Calculations on Al2GaN3 (aluminum gallium nitride) (space group I4/mmm, No. 139) with PBEsol on HSE06 bands + spin-orbit coupling yield a μ_n (directional avg., T = 300 K) of 317.6 cm² V⁻¹ s⁻¹, a μ_e in the basal plane at 300 K of 346.1 cm² V⁻¹ s⁻¹, a μ_e,∥c (300 K) of 260.7 cm² V⁻¹ s⁻¹, a Tr(μ_h)/3 at T = 300 K of 140.8 cm² V⁻¹ s⁻¹, a hole mobility in the ab plane at 300 K of 125.7 cm² V⁻¹ s⁻¹ and a hole mobility along the c axis at 300 K of 171.1 cm² V⁻¹ s⁻¹. Calculations on niobium monoselenide (NbSe) (space group Pm-3m, No. 221) with PBEsol yield a N(E) within ~0.2 eV of E_F of 0.553 states/eV per atom, a Hill shear modulus of 52.29 GPa, a modulus of elasticity (Hill average) of 138.9 GPa, an elastic tensor component C11 of 334.8 GPa, an elastic tensor component C12 of 34.66 GPa and an elastic tensor component C44 of 20.97 GPa. With r²SCAN+rVV10, we obtain for Li4SrAs2 (lithium strontium arsenide) (space group R-3m, No. 166) a magnetic moment per atom of 0.0 μB/atom. Calculations on TaTiSi (tantalum titanium silicide) (space group P3m1, No. 156) with PBEsol (remark: without LO-TO splitting) yield a top zone-centre optical mode of 367 cm-1. Calculations on the (1 0 0) face of aluminum orthotantalate (AlTaO4) (space group C2/m, No. 12) (film 11.6 angstroms in thickness) with HSE06@PBE yield a calculated min. direct gap of 5.934 eV. Calculations on scandium trichloride (ScCl3) (space group P6_3/mmc, No. 194) with the Bethe-Salpeter equation (on r²SCAN's bands) yield a BSE binding energy of the lowest singlet exciton of 1.268 eV, an energy offset ΔE of the lowest optically bright exciton from the lowest singlet state of 332 meV, a total oscillator strength of the first bright excitonic transition of 0.84 per nm³, an oscillator strength of the first bright exciton along its strongest polarization direction of 2.5 per nm³ and an E(S_1) − E(T_1) of 39.7 meV. With PBEsol, we obtain for ScGaAl2N4 (space group Pm) a static dielectric constant of 11. Calculations on SrMnF5 (space group Immm) with r²SCAN+U yield a crystallographic density D_x of 3.48 g/cm3 and an E_hull (compound itself excluded from the hull) of 24 meV atom⁻¹. Calculations on the (11-20) face of K-Cd-Zn-Bi compound K2CdZnBi2 (space group P-6m2, No. 187) (film 4.8 angstroms in thickness) with PET-OMAD-S+D3(BJ) (machine-learned potential) yield an E_surf of 0.6 J m⁻². Calculations on LuBN2 (space group R-3m, No. 166) with PBE yield a crystallographic density D_x of 6.58 g/cm3, an E_hull (compound itself excluded from the hull) of 159 meV atom⁻¹ and a cohesive energy E_c of 6.59 eV atom⁻¹. Calculations on Mn6V2O11 (manganese vanadium oxide) (space group P-1, No. 2) with r²SCAN+U yield a formation enthalpy of -2.1 eV atom⁻¹. Calculations on Cs2BaSnF6 (cesium barium tin fluoride) (space group R3, No. 146) with r2SCAN yield a crystallographic density D_x of 4.70 g/cm3, an E_hull (compound itself excluded from the hull) of 94 meV atom⁻¹ and a cohesive energy E_c of 4.28 eV atom⁻¹. Calculations on YZn3P3 (yttrium zinc phosphide) (space group R3m, No. 160) with r2SCAN yield a volume of 19 Å3/atom. Calculations on zinc-blende GaSb (space group F-43m) (+1.5% biaxial strain in the (110) plane, other dimensions held) with PET-OMAD-S (machine-learned potential) yield an E_strained − E_unstrained of 4.427 meV atom⁻¹ and a half-trace of the in-plane stress tensor (compression negative) of 1.609 GPa. Experimentally, LuVO4 (I41/amd) has a density of 6.23 g/cm³ (zircon type). With r2SCAN, we obtain for zircon-type lutetium vanadate (space group I4_1/amd, No. 141) a crystallographic density D_x of 6.26 g/cm3, an E_hull (compound itself excluded from the hull) of -206 meV atom⁻¹ and a cohesive energy E_c of 6.61 eV atom⁻¹. In the lab, TiB2 (P6/mmm) shows a formation enthalpy of -314.9 kJ/mol (298 K, phase equilibria). With PBEsol, we obtain for AlB2-type titanium diboride (space group P6/mmm, No. 191) a formation enthalpy of -1.1 eV atom⁻¹.